trigonal Cu₂ScAlO₄ (P-3m1)
functional: B3LYP
calculated band gap: 3.76 eV

zincblende cadmium(II) telluride (F-43m), [001] axis strained uniaxially by +3%
functional: GW (G0W0 from PBE)
calculated band gap: 1.34 eV
expt.: unstrained CdTe (sphalerite, F-43m): band gap 1.5 eV (at Γ)

monoclinic InGa₇PAs₇ (Cm), ε_biax = +1% in the (001) plane
functional: PBEsol+D3(BJ)
calculated band gap: 0.00 eV

MnCrVS3 (Cc)
functional: r²SCAN
calculated band gap: 0.19 eV

tetragonal Sm₂Sb₂AsTe (P4mm)
functional: r²SCAN
remark: 4f levels left out
calculated band gap: 0.00 eV

cubic perovskite barium titanium oxide
functional: B3LYP
calculated band gap: 3.36 eV
expt.: band gap 3.41 eV (thermal gap from high-temperature equilibrium conductivity (above 600 C), conductivity minimum vs PO2)

tetragonal dilithium cyanamide (I4/mmm)
functional: HSE
calculated band gap: 4.88 eV

tungsten(IV) sulfide, free-standing 2D crystal, parallel-stacked bilayer, S on top of S
functional: HSE06@PBE
calculated band gap: 2.21 eV

CsMnHfAsS2 (Cmcm)
functional: HSE
calculated band gap: 0.92 eV

monoclinic AlInGa₂Zn₂O₈ (Pm)
functional: HSE06@PBE
calculated band gap: 3.39 eV

Ba2CuO2Cl (R-3m)
functional: GGA-PBEsol
calculated band gap: 2.29 eV

cubic boron monoarsenide (F-43m), ε_biax = +1.5% in the (001) plane
functional: revPBE
calculated band gap: 0.89 eV
expt.: unstrained BAs (cubic (zinc blende), F-43m): band gap 1.82 eV (single crystal, 300 K, UV-visible absorption)

trigonal Sc₂NbC₂ (P3m1)
functional: r2SCAN+rVV10
calculated band gap: 0.00 eV

rocksalt barium monoselenide (Fm-3m)
functional: vdW-DF-C09
calculated band gap: 2.22 eV
expt.: band gap 3.58 eV

antifluorite Mg2Ge (Fm-3m)
functional: AM05
calculated band gap: 0.30 eV
expt.: band gap 0.54 eV (antifluorite, 298 K, indirect)

cubic boron nitride (F-43m), ε_biax = -2% in the (001) plane
functional: non-SCC DFTB (tight binding)
calculated band gap: 9.00 eV
expt.: unstrained BN (cubic (zincblende), F-43m): band gap 6.0 eV (indirect)

cubic carbon (Fd-3m)
functional: HSE03
calculated band gap: 5.08 eV
expt.: band gap 5.45 eV (diamond)

NaAu3Se2 (P-3m1)
functional: r²SCAN
calculated band gap: 1.00 eV

tetragonal NaLiAl₂Se₄ (I-4)
functional: DD-RSH-CAM with spin-orbit coupling
calculated band gap: 4.82 eV

trigonal ZnGeTe₂ (P3m1)
functional: HSE
calculated band gap: 1.53 eV

LiGe2N3 (Cmc21)
functional: HSE
calculated band gap: 4.43 eV
expt.: band gap 3.9 eV (powder, diffuse reflectance)

rhombohedral Ag₂UTcO₆ (R-3)
functional: r²SCAN
calculated band gap: 0.50 eV

rhombohedral Tl₃Zn₂F₇ (R3m)
functional: HSE
calculated band gap: 4.86 eV

B1 barium monosulfide, ε_biax = +1% in the (001) plane
functional: HSE
calculated band gap: 3.08 eV
expt.: unstrained BaS (rock salt, Fm-3m): band gap 3.78 eV (indirect)